First-principles data

r2SCAN0 run on Heusler Mn2VGa in Fm-3m finished: μ_spin(Mn) = 4.09 μ_B, μ_spin(V) = 2.58 μ_B [measured: ordered moment = 1.28 μB (for Mn, with roughly 8% anti-site disorder, at 6 K, by neutron diffraction), ordered moment = 0.7 μB (for V, with roughly 8% anti-site disorder, at 6 K, by neutron diffraction)]
vdW-DF-cx run on trigonal SrMn2As2 in P-3m1 finished: μ_spin(Mn) = 3.44 μ_B [measured: ordered moment = 3.6 μB (trigonal CaAl2Si2-type, for Mn, neutron diffraction)]
GGA-PBE run on LuMnO3 in P63cm finished: μ_spin(Mn) = 3.05 μ_B [measured: ordered moment = 3.3 μB (for Mn, 10 K, neutron powder diffraction)]
BEEF-vdW run on pyrophanite (MnTiO3) finished: μ_spin(Mn) = 4.03 μ_B [measured: ordered moment = 4.55 μB (trigonal, for Mn, 4.2 K)]